At the PBEsol+DMFT level, the (111) surface of CrCo₃ in Pm3̄m (thickness t = 4.0 Å) shows an electronic specific heat coefficient of 35.604 mJ/(mol K²). According to PBEsol+DMFT, Pt₃Ni₅ in P4/mmm has an electronic specific heat coefficient of 70.312 mJ/(mol K²). According to PBEsol+DMFT, MoPtNi₂ in I4̄m2 has an electronic specific heat coefficient of 11.180 mJ/(mol K²). According to PBEsol+DMFT, Ta2CrIr in P4/mmm has an electronic specific heat coefficient of 7.048 mJ/(mol K²). According to PBEsol+DMFT, HfVGe in P4/nmm has an electronic specific heat coefficient of 3.252 mJ/(mol K²). According to PBEsol+DMFT, Zr₃NiO in Cmcm (uniaxial [100] strain of +0.5%) has an electronic specific heat coefficient of 8.800 mJ/(mol K²). According to PBEsol+DMFT, BaRu₂SiP in I4mm (uniaxial [001] strain of -3%) has an electronic specific heat coefficient of 4.650 mJ/(mol K²). According to PBEsol+DMFT, Co₇Pt in P6̄m2 has an electronic specific heat coefficient of 133.28 mJ/(mol K²). At the PBEsol+DMFT level, CuAl2-type dichromium boride (Cr2B) shows an electronic specific heat coefficient of 8.031 mJ/(mol K²). As measured, Cr2B (Fddd) has a Sommerfeld coefficient of 11.1 mJ/(mol K²) (from 2 to 10 K, from the heat capacity, on a polycrystal). According to PBEsol+DMFT, TaTiCo₃Cu in R3m has an electronic specific heat coefficient of 22.764 mJ/(mol K²). According to PBEsol+DMFT, Ca₂NiO₃Br in P4/nmm has an electronic specific heat coefficient of 39.830 mJ/(mol K²). At the PBEsol+DMFT level, NiTi in P21/m shows an electronic specific heat coefficient of 2.870 mJ/(mol K²). At the PBEsol+DMFT level, CuWS4 in P2/c shows an electronic specific heat coefficient of 7.902 mJ/(mol K²). According to PBEsol+DMFT, LaNi in P2₁/m has an electronic specific heat coefficient of 4.180 mJ/(mol K²). In experiments on LaNi (Cmcm), the Sommerfeld coefficient is 5 mJ/(mol K²). At the PBEsol+DMFT level, TiTa4Fe5 in P4/mmm shows an electronic specific heat coefficient of 71.30 mJ/(mol K²). At the PBEsol+DMFT level, La₂Co₂Pb in R3̄m shows an electronic specific heat coefficient of 6.115 mJ/(mol K²). According to PBEsol+DMFT, Co₂B (dicobalt boride) in I4/mcm ((001) in-plane biaxial strain of -0.8%) has an electronic specific heat coefficient of 29.811 mJ/(mol K²). Measurements on unstrained Co2B (I4/mcm) find a Sommerfeld coefficient of 13.401 mJ/(mol K²). According to PBEsol+DMFT, SrCaRhGa in R3m has an electronic specific heat coefficient of 7.148 mJ/(mol K²). At the PBEsol+DMFT level, TiV₅Pt₂ in P4̄m2 shows an electronic specific heat coefficient of 25.904 mJ/(mol K²). According to PBEsol+DMFT, V3Te2 in I4/mmm has an electronic specific heat coefficient of 12.990 mJ/(mol K²). According to PBEsol+DMFT, VHfTaC₃ in I4mm has an electronic specific heat coefficient of 8.142 mJ/(mol K²). At the PBEsol+DMFT level, LaPdSn in P-62m (+3% uniaxial strain along [11-20]) shows an electronic specific heat coefficient of 2.205 mJ/(mol K²). According to PBEsol+DMFT, Ni₄MgIn₅Sn₂ in P4̄2m has an electronic specific heat coefficient of 14.27 mJ/(mol K²). According to PBEsol+DMFT, Co₂N (dicobalt nitride) in Pnnm ([001], [100] shear strain component = +5.4%) has an electronic specific heat coefficient of 13.242 mJ/(mol K²).